Simulation summary

compound & space group & case & observed & method & remark & result \\
\hline
AlCu2S3SeTl & P1 & - & - & r2SCAN meta-GGA & - & lowest zone-center optical phonon frequency (negative if imaginary) 61.74 cm⁻¹ \\
La2CS & R-3m & - & - & r2SCAN meta-GGA & - & La 5d partial density of states at the Fermi level per eV per La atom 0.045; La 4f partial density of states at the Fermi level per eV per La atom 0.003; C 2p partial density of states at the Fermi level per eV per C atom 0.16; S 3p partial density of states at the Fermi level per eV per S atom 0.016 \\
Ag2GeS4Sr & I222 & - & - & r2SCAN meta-GGA & signs depend on the cell's orientation & Pockels tensor component r52 (electronic part) -0.71 pm/V; Pockels tensor component r41 (electronic part) -0.75 pm/V; Pockels tensor component r63 (electronic part) -0.62 pm/V \\
ZrRh4Zn2Si & P4/mmm & - & - & r2SCAN meta-GGA & - & mean imaginary dielectric constant ε₂ due to interband transitions at wavelengths of 800 to 2500 nm 30 \\
LaMnO6SbSr & Pc & - & - & r2SCAN+U & - & average QTAIM charge of Sr 1.62 e; average QTAIM charge of La 2.17 e; average QTAIM charge of Mn 1.56 e; average QTAIM charge of Sb 3.00 e; average QTAIM charge of O -1.39 e \\
Mg3Cd2ZnS6 & P3m1 & - & - & DFT (PBEsol) & without LO-TO splitting & maximum zone-center phonon frequency (no LO-TO splitting) 388 cm⁻¹ \\
(001)-oriented Al2BaPt surface & Cmcm & thickness t = 3.7 Å & - & HSE12s & - & near-Fermi-level density of states (DOS, window half-width ≈ 0.2 eV) 0.521 states/eV per atom \\
RhRuScTa & F-43m & - & - & r2SCAN meta-GGA & - & scandium 3d occupation number per atom 1.8; DOS-weighted average of E − E_F over occupied Sc 3d states -3.19 eV; tantalum 5d occupation number per atom 3.8; DOS-weighted average of E − E_F over occupied Ta 5d states -3.42 eV; ruthenium 4d occupation number per atom 7.4; DOS-weighted average of E − E_F over occupied Ru 4d states -3.16 eV \\
IrO(Se2O5)(SeO3) & Cc & - & - & r2SCAN+rVV10 & - & hole effective mass at 2° from the normal to the ab plane 2.8 m_0; b-axis hole effective mass 6.3 m_0; hole mass 2° off the a-axis 12 m_0 \\
F8Ga4H3O4Rb & Cm & - & - & HSE06 hybrid DFT & - & calculated smallest valence-to-conduction band separation at the same k-point 4.89 eV; calculated band gap in the presence of spin-orbit coupling 4.82 eV \\
InGa3AlP5 & R3m & - & - & AK13 & - & harmonic average of the effective mass of holes over crystal directions 0.424 m_0 \\
C13H9CdN5S5 & P-1 & - & - & r2SCAN+rVV10 & - & m_e* (DOS) 16 m_0; conduction-band effective DOS at 300 K 1.5e+21 cm^-3; spacing of the two lowest CBs 0.04 eV; effective hole mass 21 m_0; hole effective mass parallel to the layers 17 m_0; m*_DOS,h 14 m_0 \\
Cu2S4W & P-42m & calculated at 600 K & - & r2SCAN+rVV10 & - & κ_lat 3.4 W m-1 K-1; isotopically pure lattice thermal conductivity 3.4 W m-1 K-1; κ_L at 100 nm grain size 2.5 W m-1 K-1; lattice thermal diffusivity 1.8 mm²/s; volumetric heat capacity at constant volume 1.87 MJ/(m³ K); mode-heat-capacity-weighted average anharmonic linewidth as a percentage of frequency 3.9 \\
B2 CuSc & Pm-3m & - & - & r2SCAN+rVV10 & - & total magnetic moment per atom 0.00 μB/atom \\
TaTe6Zr2 & C2/m & - & - & optB86b-vdW & - & total magnetic moment per atom 0.00 μB/atom \\
As2CuGa3Te2 & P-4m2 & - & - & r2SCAN+rVV10 & - & wavenumber shift per unit pressure of the highest-lying mode 4.3 cm-1/GPa; mode Grüneisen parameter of the highest-frequency phonon 1.07; min. Grüneisen γ (modes ≥ 50 cm-1) -1.1; B 66 GPa \\
Co2La2Ni & C2/m & - & - & r2SCAN meta-GGA & - & DOS(E_F) 0.64 per eV per atom \\
wurtz-stannite CdLi2S4Sn & - & H in an interstitial position, growth conditions giving the lowest defect formation energy & - & r2SCAN with HSE06 band edges & - & formation energy at the VBM for charge state +1 -0.40 eV; formation energy at the VBM for charge state -1 4.44 eV \\
Sc5Rh4Ga & P4/mmm & - & - & r2SCAN meta-GGA & - & scandium 3d occupation number per atom 1.8; DOS-weighted average of E − E_F over occupied Sc 3d states -2.60 eV; rhodium 4d occupation number per atom 8.4; DOS-weighted average of E − E_F over occupied Rh 4d states -2.97 eV; gallium 4s occupation number per atom 1.2; DOS-weighted average of E − E_F over occupied Ga 4s states -6.68 eV \\
I4Rb3Tl & I4/mmm & - & - & r2SCAN+rVV10 & - & splitting of the top two valence bands 0.70 eV \\
Lu2O3 & Pbcn & - & Lu2O3 (Ia-3): Young's modulus = 204 GPa (powder, sonic resonance); Lu2O3 (Mn2O3 type, Ia-3): shear modulus = 69.31 GPa (polycrystal, 293 K, 96% dense, resonance) & r2SCAN meta-GGA & - & G-modulus 81 GPa; Young's modulus 211 GPa \\
film of tetragonal MoSi2(001) on 4H SiC(10-10) & - & - & - & r2SCAN+rVV10 & this method failed a lab check: work of separation & work of interfacial separation 3.51 J/m2 \\
Mo5Al & Cmmm & - & - & HSE06 hybrid DFT & - & lowest zone-center optical phonon frequency (negative if imaginary) 126.1 cm⁻¹ \\
In5La2Zn3 & Ibam & - & - & r2SCAN meta-GGA & - & lanthanum 5d occupation number per atom 2.3; DOS-weighted average of E − E_F over occupied La 5d states -2.17 eV; lanthanum 4f occupation number per atom 0.2; DOS-weighted average of E − E_F over occupied La 4f states -1.36 eV; zinc 3d occupation number per atom 9.9; DOS-weighted average of E − E_F over occupied Zn 3d states -7.80 eV \\
Cu2IrSc3 & P-3m1 & - & - & r2SCAN meta-GGA & - & scandium 3d occupation number per atom 1.9; DOS-weighted average of E − E_F over occupied Sc 3d states -2.29 eV; iridium 5d occupation number per atom 8.1; DOS-weighted average of E − E_F over occupied Ir 5d states -2.98 eV; copper 3d occupation number per atom 9.7; DOS-weighted average of E − E_F over occupied Cu 3d states -3.34 eV \\
Co2HfSi2 & I4/mmm & - & - & r2SCAN meta-GGA & - & near-Fermi-level density of states (DOS, window half-width ≈ 0.4 eV) 0.474 states/eV per atom \\
Si(001)–NiSi2 interface, with segregated Se & - & - & - & r2SCAN meta-GGA & - & interfacial energy γ 0.83 J/m2 \\
Al2MoPt & P4/mmm & same cell size and shape as MoCuAl2 & - & r2SCAN meta-GGA & doubtful: differences from other cells or methods may come from unequal k-meshes, smearings or other settings & lowest zone-center optical phonon frequency (negative if imaginary) 125.1 cm⁻¹ \\
ordered Na0.5Li0.5InTe2 & I-4 & - & - & r2SCAN+rVV10 & - & E_hull 25 meV atom⁻¹; crystal binding energy relative to isolated atoms 2.97 eV atom⁻¹; density 4.53 g/cm³; formation energy per atom including spin-orbit coupling -0.709 eV atom⁻¹ \\
CuRbS3Ti & P2_1/m & - & - & r2SCAN meta-GGA & - & effective mass of electrons along the crystallographic b axis 0.54 m_0; electron effective mass perpendicular to the bc plane 3.6 m_0; conduction-band effective mass along c 7.8 m_0 \\
AuGeTe & P2_1/c & - & - & r2SCAN+rVV10 & - & gold 5d occupation number per atom 9.6; DOS-weighted average of E − E_F over occupied Au 5d states -4.92 eV; germanium 4s occupation number per atom 1.7; DOS-weighted average of E − E_F over occupied Ge 4s states -8.33 eV; germanium 4p occupation number per atom 2.5; DOS-weighted average of E − E_F over occupied Ge 4p states -3.91 eV \\
La3Th2Si3C & P63/mcm & - & - & r2SCAN meta-GGA & - & E_f -0.53 eV atom⁻¹ \\